{"formula": "NaCl·2H2O", "sg": "P21/c", "xc": "r2SCAN+rVV10", "vibrational free energy (50 K) [meV/atom]": 177, "vibrational free energy (100 K) [meV/atom]": 175, "vibrational free energy (200 K) [meV/atom]": 166, "vibrational free energy (298 K) [meV/atom]": 149, "vibrational free energy (600 K) [meV/atom]": 71, "vibrational free energy (1000 K) [meV/atom]": -77}
{"formula": "HfS₂ (hafnium disulfide)", "sg": "R3̄m", "xc": "r2SCAN+rVV10", "percent change of axes for 1 percent of volume (a)": 0.11, "percent change of axes for 1 percent of volume (c)": 0.78}
{"formula": "Lu₂CuB₄O₁₀", "sg": "P2₁/c", "xc": "r2SCAN+U", "site moments (Cu) [μB]": 0.71}
{"formula": "Ca(AsF₆)₂ (calcium hexafluoroarsenate)", "sg": "I4̄2d", "xc": "r2SCAN", "volume [Å³/atom]": 15.8}
{"formula": "Mg₈RuPd₂", "sg": "Immm", "xc": "r2SCAN", "permittivity at 633 nm (ε1)": -5.3, "permittivity at 633 nm (ε2)": 19}
{"formula": "RbLiHPO3", "sg": "C2", "xc": "HSE06", "calculated least direct gap [eV]": 7.73}
{"formula": "Tl2GeTe3", "sg": "Pnma", "xc": "HSEsol", "net magnetic moment [μB/atom]": 0.00}
{"formula": "HfSi2C3", "sg": "Imm2", "case": "(100) surface, 4.8 Å film", "xc": "HSE06", "calculated band gap [eV]": 0.55}
{"formula": "SrIn₂", "sg": "P6₃/mmc", "case": "neutral Vac_In, In-rich", "xc": "r2SCAN", "formation energy [eV]": 1.81}
{"formula": "Tl₂RaBr₈", "sg": "C2/m", "xc": "r2SCAN+rVV10", "field gradient Vzz (Tl) [×10²¹ V/m²]": -16.8, "field gradient's asymmetry (Tl)": 0.26, "field gradient Vzz (Ra) [×10²¹ V/m²]": 12.7, "field gradient's asymmetry (Ra)": 0.85}
{"formula": "Ba2Pd3Cu", "sg": "R-3m", "xc": "r2SCAN", "elastic constant (C11) [GPa]": 106, "elastic constant (C12) [GPa]": 55.5, "elastic constant (C13) [GPa]": 53.2, "elastic constant (C33) [GPa]": 121, "elastic constant (C44) [GPa]": 17.9, "elastic constant (C14) [GPa]": 4.6}
{"formula": "XeC2O4F2", "sg": "C2/m", "case": "-4.5% biaxial strain in the (100) plane, other dimensions held", "xc": "HSE06+BSE", "binding energy of the lowest direct exciton [eV]": 3.638}
{"formula": "K2BeF4", "sg": "Pnma", "xc": "r2SCAN shifted to the HSE06 gap", "onset of direct absorption at 1 per μm [eV]": 9.81, "calculated onset above band gap [eV]": 0.36, "onset of direct absorption at 10 per μm [eV]": 10.40, "direct absorption at 589 nm [per μm]": 0.00, "efficiency of an ideal solar cell 0.5 μm thick by direct absorption [%]": 0.0}
{"formula": "Fm3̄m Pt(111)/I4/mmm Mn₂Au(001) interface, coincidence cell 2", "xc": "r2SCAN+rVV10", "work of separation [J/m²]": 4.37, "shortest distance across [Å]": 2.42, "contact potential [eV]": 1.92}
{"formula": "LiAc₂BiO₆", "sg": "P2₁/c", "xc": "r2SCAN shifted to the HSE06 gap", "refractive index at 589 nm (at 17° from c)": 2.11, "refractive index at 589 nm (along b)": 2.12, "refractive index at 589 nm (at 18° from a)": 2.14}
{"formula": "V₄C₂P", "sg": "Cmcm", "xc": "r2SCAN", "reflectance (450 nm) [%]": 51, "reflectance (550 nm) [%]": 53, "reflectance (633 nm) [%]": 57, "reflectance (650 nm) [%]": 58}
{"formula": "Ag₅Cr₂Cl₁₂", "sg": "C2/m", "xc": "r2SCAN+U", "magnetisation [T]": 0.16, "spin polarisation at Fermi level [%]": 0.0}
{"formula": "hexagonal nickel selenide", "sg": "P6₃/mmc", "case": "spins: c", "xc": "HSE06 with spin-orbit coupling, spins along c", "band gap by HSE06 with spin-orbit coupling [eV]": 1.08}
{"formula": "CeTi₄S₈", "sg": "R3̄m", "xc": "HSE06", "calculated least direct gap [eV]": 0.60}
{"formula": "RuBrCl3", "sg": "C2/m", "xc": "HSE06", "calculated band gap [eV]": 1.92}
{"formula": "Hf₂MnFe₅B₂", "sg": "P4/mbm", "xc": "r2SCAN", "states at the Fermi level per eV per atom of its element (Hf 5d)": 0.20, "states at the Fermi level per eV per atom of its element (Mn 3d)": 0.30, "states at the Fermi level per eV per atom of its element (Fe 3d)": 0.73, "states at the Fermi level per eV per atom of its element (B 2p)": 0.099}
{"formula": "Ca₅MnP₄", "sg": "Cm", "xc": "r2SCAN", "electron density of states mass [m_e]": 2.6, "effective density of conduction states at 300 K [per cm³]": 1e+20, "distance to the next conduction band of its spin [eV]": 0.11, "hole mass [m_e]": 1.4, "hole density of states mass [m_e]": 2.7, "effective density of valence states at 300 K [per cm³]": 1.1e+20}
{"formula": "Sr₆AsP₂N", "sg": "P2₁/c", "xc": "r2SCAN+rVV10", "energy above hull [meV/atom]": 73, "cohesive energy [eV/atom]": 3.79, "density [g/cm³]": 3.81}
{"formula": "InGeF7", "sg": "P21", "xc": "r2SCAN", "remark": "signs depend on the cell's orientation", "piezoelectric stress coefficient (e14) [C/m²]": 0.07, "piezoelectric stress coefficient (e16) [C/m²]": -0.31, "piezoelectric stress coefficient (e21) [C/m²]": 0.06, "piezoelectric stress coefficient (e22) [C/m²]": 0.02, "piezoelectric stress coefficient (e23) [C/m²]": 0.08, "piezoelectric stress coefficient (e25) [C/m²]": 0.00}
{"formula": "Be(H2PO2)2", "sg": "P41212", "case": "interstitial Li, in equilibrium with the phases into which the crystal would decompose", "xc": "r2SCAN+rVV10 with HSE06 band edges", "remark": "further charges may be stable", "formation energy with Fermi level at valence band top (charge +1) [eV]": -2.04}
{"formula": "Lu₂Zr₂O₇", "sg": "C2/m", "case": "positive charge carriers (holes)", "xc": "r2SCAN + spin-orbit coupling", "Seebeck coefficient at 900 K (doping 1e+18 per cm³) [μV/K]": 846, "Seebeck coefficient at 900 K (doping 1e+19 per cm³) [μV/K]": 647, "Seebeck coefficient at 900 K (doping 1e+20 per cm³) [μV/K]": 449, "Seebeck coefficient at 900 K (doping 1e+21 per cm³) [μV/K]": 254}
{"formula": "LiCaBi", "sg": "P6̄2m", "xc": "HSE06", "calculated least direct gap [eV]": 1.19, "calculated band gap with spin-orbit coupling [eV]": 0.61, "calculated least direct gap with spin-orbit coupling [eV]": 0.61}
{"formula": "VMo₂Te₄Se₂", "sg": "P3m1", "xc": "r2SCAN+rVV10", "site moments (V) [μB]": 1.19}
{"formula": "Heusler MnCo₂Si", "xc": "LDA", "volume [Å³/atom]": 10.4, "measured": "volume = 11.09 Å³/atom (diffraction)"}
{"formula": "Na₈SnP₄", "sg": "Fd3̄m", "xc": "HSE06", "calculated least direct gap [eV]": 1.36, "calculated band gap with spin-orbit coupling [eV]": 1.32, "calculated least direct gap with spin-orbit coupling [eV]": 1.34}
{"formula": "Mn₃Ga₂Cl₈", "sg": "C2/m", "xc": "r2SCAN+U+rVV10", "field gradient Vzz (Ga) [×10²¹ V/m²]": -1.48, "field gradient's asymmetry (Ga)": 0.10, "quadrupole coupling size (Ga) [MHz]": 6.13, "highest NQR line (Ga) [MHz]": 3.07}
{"formula": "GeSi", "sg": "P21", "xc": "r2SCAN", "gap slope with pressure [meV/GPa]": -16.6, "calculated gap slope with log volume [eV]": 1.40, "calculated least direct gap slope with log volume [eV]": 1.41, "hydrostatic bulk modulus [GPa]": 84.4}